- GeS2 (I-42d): an optimally tuned hybrid with spin-orbit coupling computed E$_g$ 4.22 eV [expt.: GeS2 (amorphous, glass): optical gap = 3.2 eV (approximate)]
- CaFeAl$_2$ (No. 63), double counting: fixed, bands: pbesol, kelvin: 600: PBEsol+DMFT at 600 K with a fixed double counting, paramagnetic DMFT spectral gap in the paramagnetic state 0.0 eV, DFT+DMFT mass enhancement factor 2.16, DMFT-calculated electronic heat capacity coefficient per f.u. 25.9 mJ/(mol K²), largest screened local moment along one axis from paramagnetic DMFT 1.21 μB, largest single-axis instantaneous local moment from dynamical mean-field theory 1.98 μB
- La$_2$Pd$_6$GaB (No. 59): DFT-r2SCAN absorption cross section per particle volume (C$_{abs}$/V) for a small sphere immersed in water, 400 to 700 nm 18 μm²/μm³, absorption cross section per particle volume (C$_{abs}$/V) for a small sphere immersed in water, 700 to 1350 nm 7.0 μm²/μm³
- Ba$_8$RhAs$_3$Br$_4$ (No. 166): r²SCAN+rVV10 shifted to the HSE06 gap index of refraction at 589 nm for light polarized perpendicular to the c-axis 3.59, refractive index at 589 nm for light polarized along c 3.21
- AlCrTaO$_6$ (No. 102): r²SCAN+U m(Cr) 1.77 μB
- CuV$_5$O$_{12}$ (No. 5): r²SCAN+U electron DOS mass m$_{de}$ 2.2 mₑ, effective conduction band density of states (300 K) 8e+19 per cm³, energy difference from the first conduction band to the next with the same spin 0.40 eV, ΔE from CBM to opposite-spin CBM 0.48 eV, effective hole mass 21 mₑ, valence-band density-of-states effective mass 11 mₑ
- Cs$_2$PbV$_2$O$_7$ (No. 166): DFT-r2SCAN electron DOS mass m$_{de}$ 5.6 mₑ, effective conduction band density of states (300 K) 3.3e+20 per cm³, energy offset of the second conduction band from the first 0.09 eV, effective hole mass 12 mₑ, valence-band density-of-states effective mass 15 mₑ, valence band effective density of states N$_v$ at 300 K 1.4e+21 per cm³
- YRhF6 (R-3): DFT-r2SCAN hull distance 67 meV atom⁻¹, atomization energy per atom 4.94 eV/atom, ρ$_{calc}$ 4.33 g/cm³
- Ca$_2$GaTaO$_6$ (No. 14): DFT-r2SCAN Pugh's ductility index (B/G) 1.90, speed of sound (longitudinal) 7.13 km s⁻¹, sound velocity v$_T$ (shear mode) 3.97 km s⁻¹, mean acoustic wave velocity 4.42 km s⁻¹, Debye temp. 583 K, glass limit of κ$_{lat}$ 1.6 W/mK
- (001)-oriented As$_2$TeSe$_2$ surface (No. 12), As termination above Se and Te, from the bulk band edges: DFT-HSE06 surface ionization potential 5.05 eV
- B1 magnesium telluride: DFT-r2SCAN enthalpy of formation -0.98 eV/atom [expt.: MgTe (wurtzite (B4), P63mc): formation enthalpy = -208 kJ/mol (298 K)]
- Cr$_5$B$_2$P (No. 140): DFT-PBEsol magnetic moment 0.00 μB/atom
- HgBeTe2 (P-4m2): DFT-r2SCAN (remark: signs depend on the cell's orientation) SHG coefficient d$_{31}$ -79.5 pm/V
- Sr$_5$Zn (No. 123): DFT-r2SCAN (remark: metallic, and in good metals electrons carry most of the heat) Pugh's ductility index (B/G) 1.66, speed of sound (longitudinal) 3.01 km s⁻¹, sound velocity v$_T$ (shear mode) 1.74 km s⁻¹, mean acoustic wave velocity 1.93 km s⁻¹, Debye temp. 160 K, glass limit of κ$_{lat}$ 0.28 W/mK
- wurtzite aluminum nitride, substitutional Ru impurity at the Al site, 1 out of 36: M06-SX (remark: doubtful) computed max. energy gap near E$_F$ 1.732 eV [expt.: undoped AlN (hexagonal, P63mc): band gap = 6.3 eV]
- HgCd3Te4 (P-43m), (100) surface, ending in Cd (out of HgCd) over 2 Te, from the bulk band edges: r²SCAN+rVV10 surface electron affinity χ 4.51 eV
- AgCuZnSnSe$_4$ (No. 82): r²SCAN+rVV10 shear modulus μ 20 GPa, Young's modulus (Y) 54 GPa
- BaCuB2O5 (C2): r²SCAN+U (remark: the magnetic order is undecided) magnetic moment 0.11 μB/atom
- CaO (calcium oxide) (No. 186): rVV10 mean atomic volume 16.7 Å^3/atom [expt.: CaO (Fm-3m): volume = 13.92 Å³/atom (300 K, diffraction)]
- CaPbN$_2$ (No. 115), without spin polarization: DFT-r2SCAN ρ$_{calc}$ 6.33 g/cm³, atomization energy per atom 3.66 eV/atom, total density of states (TDOS) at E$_F$ 0.011 per eV per atom
- Ca$_4$LaGa$_5$ (No. 123): DFT-r2SCAN ρ × λ (worst axis) 17.1 ×10⁻¹⁶ Ω m²
- CuAuGa2O4 (P-6m2), (11-20) surface, ending in CuAuGa2O4 over CuAuGa2O4: DFT-r2SCAN directionally averaged tensile surface stress 1.1 N/m
- SnF$_4$ (001) on top of TbN (100): r²SCAN+rVV10 with HSE06 band edges (remark: 4f levels left out) valence band offset E$_v$(SnF$_4$) − E$_v$(TbN) -5.75 eV, conduction band offset E$_c$(SnF$_4$) − E$_c$(TbN) -0.938 eV
- BeO$_2$H$_2$ (011) covered by TiC (100): r²SCAN+rVV10 with HSE06 band edges (remark: this method failed a lab check: a barrier's change between two metals on one substrate) n-type Schottky barrier height 2.59 eV, p-type Schottky barrier height 5.01 eV
- anti-K2NiF4-type Ca$_4$Bi$_2$O, +1% uniaxial deformation along [100]: DFT-r2SCAN effective mass of electrons 0.24 mₑ
- Rh3Ir (Cmmm): DFT-r2SCAN enthalpy of formation -0.01 eV/atom
- (0001)-oriented Ag$_3$Cu surface (No. 194), 9.1 Å thick film: PET-OMAD-S (machine-learned potential) surface energy 1.07 J m-2
- MgZrF6 (P4/mmm), +1.6% biaxial strain in the (001) plane: DFT-HSE06 lattice parameter along the a axis 4.132 Å, unit-cell edge length c 8.093 Å, ρ$_{calc}$ 2.759 g/cm³, mean distance to the closest neighbouring atom 2.007 Å, shortest bond length from Mg to its first coordination sphere 2.066 Å, first-shell Mg bond distance (max.) 2.136 Å
- Pd$_2$InSn (No. 74): DFT-r2SCAN per-atom electron population of the occupied Sn(5s) states 1.4, Sn 5s-band center vs. E$_F$ (occupied states) -7.25 eV, per-atom electron population of the occupied Sn(5p) states 2.5, Sn 5p-band center vs. E$_F$ (occupied states) -3.46 eV
- FrLi$_2$As (No. 59): r²SCAN+rVV10 Li–As nearest-neighbor distance 2.61 Å, Fr–Li nearest-neighbor distance 3.56 Å
- Fe3VSb2(PO4)6 (P1): r²SCAN+U enthalpy of formation -2.19 eV/atom
- ScMg$_2$HfPd$_4$ (No. 166): DFT-r2SCAN absorptive part of the interband relative permittivity at 3 eV 7.1, absorptive part of the interband relative permittivity at 5 eV 7.7